hexagonal TiBC (space group #194) (constrained to the ScBC lattice) was studied in HSE, where its density of states within about 0.2 eV of the Fermi energy equals 0.451 states/eV per atom.
The (110) face of tetragonal Al3Pt2Ru2Ti (space group #99) (d_slab = 6.5 Å) was studied in GGA-PBEsol, where its density of states within about 0.2 eV of the Fermi energy equals 0.445 states/eV per atom.
hexagonal Zn5Ga (space group #187) was studied in BLYP, where its density of states within about 0.2 eV of the Fermi energy equals 0.238 states/eV per atom.
tetragonal GaAg2Ca3 (space group #123) ((100)-plane biaxial strain: +2%, cell clamped out of plane) was studied in HSE, where its density of states within about 0.2 eV of the Fermi energy equals 0.565 states/eV per atom, its elastic strain energy equals 5.323 meV per atom and its mean in-plane normal stress in the tension-positive convention equals 1.603 GPa.
The (100) surface of Ca2Ir2In (space group P4/mbm) (13.7 Å film) was studied in r²SCAN, where its density of states within about 0.2 eV of the Fermi energy equals 0.443 states/eV per atom.
Within GGA-PBEsol, rhombohedral Ga3Pt4Mg (space group #166) (8 GPa) is found to have a density of states within about 0.2 eV of the Fermi energy of 0.287 states/eV per atom.
Within r2SCAN-L, tetragonal PbPd2Sc2 (space group #127) (ε_biax = +1.5% in the (110) plane) is found to have a density of states within about 0.2 eV of the Fermi energy of 0.548 states/eV per atom.
tetragonal IrTi (+1.6% strain applied along the [110] axis) was studied in AM05, where its density of states within about 0.2 eV of the Fermi energy equals 0.991 states/eV per atom and its mean carrier speed at the Fermi energy equals 4.186 10⁵ m/s.
Within r²SCAN, manganese aluminium boride MAB phase (space group #65) ((100)-plane biaxial strain: +2.4%, cell clamped out of plane) is found to have a density of states within about 0.2 eV of the Fermi energy of 0.350 states/eV per atom, a spin polarization near the Fermi level of 65.63 % and a largest atomic spin magnetic moment of 0.572 μ_B. When unstrained Mn2AlB2 (Cmmm) is measured, the ordered moment is 0.71 μB (for Mn, 1.6 K, neutron powder diffraction).
orthorhombic PtCoRuNb (space group #47) (ε_biax = +1.5% in the (001) plane) was studied in GGA-PBEsol, where its density of states within about 0.2 eV of the Fermi energy equals 0.795 states/eV per atom, its mean carrier speed at the Fermi energy equals 3.552 10⁵ m/s, its elastic strain energy equals 8.740 meV per atom and its mean in-plane normal stress in the tension-positive convention equals 6.765 GPa.
rhombohedral Cu3AsSe3S (space group #160) was studied in revTPSS, where its density of states within about 0.2 eV of the Fermi energy equals 0.387 states/eV per atom.
A film, in (100) orientation, of ZnAu2MgBa (thickness ≈ 9 Å) was studied in GGA-PBEsol, where its density of states within about 0.2 eV of the Fermi energy equals 0.551 states/eV per atom.
Within GGA-PBEsol, hexagonal ZnAgHf4N2 (space group #187) is found to have a density of states within about 0.2 eV of the Fermi energy of 0.503 states/eV per atom, a VRH shear modulus G of 57.84 GPa, a VRH-averaged elastic modulus E of 154.4 GPa, an elastic stiffness c11 of 279.0 GPa, an elastic stiffness c12 of 94.72 GPa and an elastic stiffness c13 of 101.6 GPa.
orthorhombic Co5Ta (space group #65) (constrained to the TaRh5 lattice) was studied in optB88-vdW, where its density of states within about 0.2 eV of the Fermi energy equals 1.339 states/eV per atom, its spin polarization near the Fermi level equals -64.55 % and its largest atomic spin magnetic moment equals 1.541 μ_B.
Within LAK, tetragonal cadmium germanium diarsenide (space group #115) is found to have a density of states within about 0.2 eV of the Fermi energy of 0.113 states/eV per atom.
Within rev-vdW-DF2, monoclinic PtNbS2Se2 (space group #6) (1 GPa) is found to have a density of states within about 0.2 eV of the Fermi energy of 0.502 states/eV per atom.
Within LDA, trigonal Al3N2As (space group #156) is found to have a density of states within about 0.2 eV of the Fermi energy of 0.195 states/eV per atom.
Within vdW-DF-cx, monoclinic TiMoTe4 (space group #10) is found to have a density of states within about 0.2 eV of the Fermi energy of 0.748 states/eV per atom.
Within LDA, tetragonal ZnRuZr2 (space group #123) is found to have a density of states within about 0.2 eV of the Fermi energy of 0.534 states/eV per atom.
Within HSE12s, AuAg2Bi4 (space group C2/m) is found to have a density of states within about 0.2 eV of the Fermi energy of 0.321 states/eV per atom.
monoclinic Ni3CoLa4Ca2 (space group #8) (ε_biax = +1% in the (001) plane) was studied in GGA-PBEsol, where its density of states within about 0.2 eV of the Fermi energy equals 0.838 states/eV per atom, its elastic strain energy equals 1.285 meV per atom and its mean in-plane normal stress in the tension-positive convention equals 0.755 GPa.
The (001) face of orthorhombic In2IrLa (space group #63) (d_slab = 16.3 Å) was studied in LDA, where its density of states within about 0.2 eV of the Fermi energy equals 0.587 states/eV per atom.
TlHf2C MAX phase was studied in v2-sregTM, where its density of states within about 0.2 eV of the Fermi energy equals 0.243 states/eV per atom.
orthorhombic Ga3PdPt2LaCa2 (space group #38) was studied in LDA, where its density of states within about 0.2 eV of the Fermi energy equals 0.515 states/eV per atom.